- tetragonal CsNaTe in P4/nmm: HSE formation enthalpy -1.1 eV/atom
- monoclinic CdMoO₃(SeO₃) in P2₁: r2SCAN+rVV10 net magnetic moment μ 0.0 μ_B/atom
- cubic RaBaZr₂O₆ in Fm-3m: r²SCAN atomic volume 15 Å3/atom
- tetragonal TiTaW₂ in P4mm: GGA-PBEsol softest optical mode frequency at q = 0 (negative if unstable) 111.3 1/cm, phonon-limited in-plane resistivity ρab at 300 K 15.44 μΩ·cm, phonon-induced electrical resistivity in the c direction at 300 K 21.52 μΩ·cm, electron-phonon interaction constant lambda 0.745, electronic mean free path at T = 300 K 4.037 nm
- rhombohedral Zr₂Cu₂Be₁₅ in R-3m: r²SCAN formation enthalpy -0.3 eV/atom
- NbBe2H9 in P1: r²SCAN calculated energy gap 2.9 eV
- Tl2Pb(SeO4)2 in R-3m: r2SCAN+rVV10 crystal density 7.21 g/cm^3, decomposition energy (negative if stable) -16 meV/atom, cohesive energy Ec 3.79 eV/atom
- trigonal TiHfCAs in P3m1: PET-MAD-S 1.6 (machine-learned potential) atomic volume 15 Å3/atom
- orthorhombic RbScF₄ in Cmc2₁: r2SCAN+rVV10 crystal density 3.40 g/cm^3, decomposition energy (negative if stable) 29 meV/atom, cohesive energy Ec 5.35 eV/atom
- rhombohedral Sr₃BeO₄ in R-3c: r²SCAN formation enthalpy -3.0 eV/atom
- ilmenite NiTiO₃: r2SCAN+U crystal density 4.98 g/cm^3 [experiment: density = 5 g/cm³ (hexagonal, 298 K)]
- rhombohedral AlBNAs in R3m: SCAN harmonic mean of the directional hole effective masses 0.305 m0
- trigonal PdTeSe in P3m1: r²SCAN crystal density 7.70 g/cm^3, decomposition energy (negative if stable) 7 meV/atom, cohesive energy Ec 3.29 eV/atom, N(EF) 0.42 per eV per atom
- monoclinic Be(BF₄)F in Cc: r2SCAN+rVV10 decomposition energy (negative if stable) 17 meV/atom
- L12 PdCu₃ in Pm-3m, +1.6% biaxial strain in the (001) plane: GGA-PBEsol crystal density 10.03 g/cm^3, average nearest-neighbor distance 2.575 Å, shortest bond length from Cu to its first coordination sphere 2.575 Å, d_max from Cu to its first coordination shell 2.625 Å, perpendicular strain ε⊥ along the (001) normal -2.286 %
- tetragonal MgPbO₂ in P4/nmm, +1.6% uniaxial strain along [001], other dimensions held: GGA-PBEsol calculated energy gap 1.8 eV
- orthorhombic YMnPt in Imma: r²SCAN crystal density 10.04 g/cm^3, decomposition energy (negative if stable) 73 meV/atom, cohesive energy Ec 5.18 eV/atom, N(EF) 0.70 per eV per atom
- orthorhombic HfO₂ in Pbcn: r²SCAN G-modulus 82.8 GPa, E 217 GPa [experiment: HfO2 (P21/c): shear modulus = 109.2 GPa (powder, sonic resonance at room temperature); HfO2 (monoclinic, P21/c): Young's modulus = 240 GPa (298 K)]
- orthorhombic NaWF₆ in Immm: r2SCAN+U (remark: the magnetic order is undecided) maximum local magnetic moment 0.45 μ_B, μ_0M_s 0.08 T, energy of the lowest non-ferromagnetic order relative to the ferromagnetic state 0.0 meV per magnetic atom
- hexagonal TlSc₂Ga₃O₉ in P6₃cm: r²SCAN K0 182 GPa
- monoclinic Na₃NiFe₂O₆ in C2/m: r2SCAN+U crystal density 4.47 g/cm^3, decomposition energy (negative if stable) 13 meV/atom
- Li2O in Fm-3m: GGA-PBEsol (remark: without LO-TO splitting) highest optical phonon frequency at Γ 538 1/cm [experiment: highest zone-centre phonon = 520 cm⁻¹ (antifluorite, powder, Raman spectroscopy)]
- trigonal In₂GaN₃ in P-3m1: r²SCAN calculated Eg (direct) 1.084 eV
- cubic Eu₂CrTaO₆ in Pn-3: r2SCAN+U crystal density 8.59 g/cm^3, decomposition energy (negative if stable) 11 meV/atom, N(EF) 0.11 per eV per atom